Computed values

compound; symmetry; method; Mn²⁺ emission energy [eV]
ScCoCa₃O₆; R3̄c; a hybrid's calculation of manganese's light (HSE06 ΔSCF on r2SCAN+U's structure, scaled to measurement); 2.248
SnCaF₆; R3̄; a hybrid's calculation of manganese's light (HSE06 ΔSCF on r2SCAN+U's structure, scaled to measurement); 2.408
SnCaTeO₆; P312; a hybrid's calculation of manganese's light (HSE06 ΔSCF on r2SCAN+U's structure, scaled to measurement); 2.47
Na2MgGeO4; Pc; a hybrid's calculation of manganese's light (HSE06 ΔSCF on r2SCAN+U's structure, scaled to measurement); 2.357